DFT results

formula, space group, case, theory, remark, result, observed
1:2 ordered perovskite Ca3MgNb2O9, -, -, r2SCAN shifted to the HSE06 gap, -, RI at 589 nm (close to the ab-plane normal) 2.08; index of refraction at 4° to the a-axis for a wavelength of 589 nm 2.11; refractive index along the b axis at 589 nm 2.11, -
Nb2CrFe, No. 225, -, WC, -, electronic DOS in a window of about ±0.2 eV centered on the Fermi energy 0.655 states/eV per atom, -
K2Np2TiS6, C2/m, -, r2SCAN+rVV10, -, NN Ti–S separation 2.50 angstrom; NN Np–S separation 2.75 angstrom; NN K–S separation 3.14 angstrom, -
YMoN3, No. 63, -, hybrid DFT (HSE06), without LO-TO splitting, ω_max(Γ) 975 cm^-1, -
TiNbNi2, No. 160, -, DFT (r2SCAN), -, crystal density 7.90 g/cm³; E_compound − E_competing phases 35 meV/atom; cohesive energy per atom 5.40 eV/atom; density of states at the Fermi level 0.88 per eV per atom, -
CrMoO3(011), No. 13, -, r2SCAN+U, -, E_surf 1.5 J/m^2, -
Li3Al3SiO8, No. 166, -, DFT (r2SCAN), -, mh* (ab plane) 4.2 m0; hole mass parallel to the c-axis 1.1 m0, -
IrH2Br6, No. 15, -, r2SCAN+rVV10, -, formation energy relative to the convex hull 46 meV/atom; cohesive energy per atom 2.59 eV/atom; crystal density 4.89 g/cm³; E_form (SOC) -0.251 eV/atom, -
Sr3ZnRu2O9, No. 164, 99Ru Mössbauer spectrum, DFT (r2SCAN), -, "δIS (Ru, rel. to Ru metal) 0.06 mm/s; Ru quadrupole coupling constant -0.03 mm/s; Vzz(Ru) -0.44 ×10²¹ V/m²; Ru-site field-gradient asymmetry parameter 0.00", -
RuAl2, Fddd, at 300 K, DFT (r2SCAN), -, lattice thermal conductivity κL 18 W/(m·K); isotope-pure lattice thermal conductivity (LTC) 18 W/(m·K); lattice contribution to the thermal conductivity with 100 nm grains 12 W/(m·K); phononic thermal diffusivity 6.8 mm²/s; isochoric heat capacity Cv 2.58 MJ/(m³ K); heat-capacity-weighted relative anharmonic linewidth (% of phonon frequency) 0.72, "thermal conductivity = 13 W/(m K) (polycrystal, 89% dense, 295 K, total conductivity of a poor electrical conductor)"
Pb5(PO4)3Cl, No. 176, -, r2SCAN shifted to the HSE06 gap + SOC, -, RI (long-wavelength limit) 2.04; optical permittivity ε_opt 4.16; index of refraction at 589 nm 2.10; birefringence in the long-wavelength limit 0.005; birefringence value (Δn) at λ = 589 nm 0.005; Abbe's number 26, "refractive index = 2.058 (pyromorphite, at 589 nm), size of the birefringence = 0.01 (pyromorphite, at 589 nm, uniaxial negative)"
Ru3Ir5(116), No. 119, -, DFT (r2SCAN), -, E_surf 3.0 J/m^2, -
Zn3BeTe4, No. 215, "temperature: 900, carriers: electrons, doping: 19", DFT (r2SCAN), -, polar optical phonon scattering rate of electrons in the pure crystal at 900 K 116.4 per ps; deformation potential Ξ of the conduction band 3.7 eV; electronic dielectric constant supplied to AMSET 7.6, -
Li2NiH5, No. 63, -, hybrid DFT (HSE06), -, computed electronic band gap 1.3 eV, -
Ba4Ru3O12, R-3m, -, DFT (r2SCAN), the magnetic order is undecided, maximum local magnetic moment 1.41 Bohr magnetons; saturation magnetisation μ_0M_s 0.09 T; absolute spin polarisation at the Fermi level 100 %; FM stabilisation energy against the most favourable competing order -85 meV per magnetic atom, -
Rb4I3BrF4, No. 38, uniaxially strained by +1% along [001], DFT (r2SCAN), -, static dielectric constant 9, -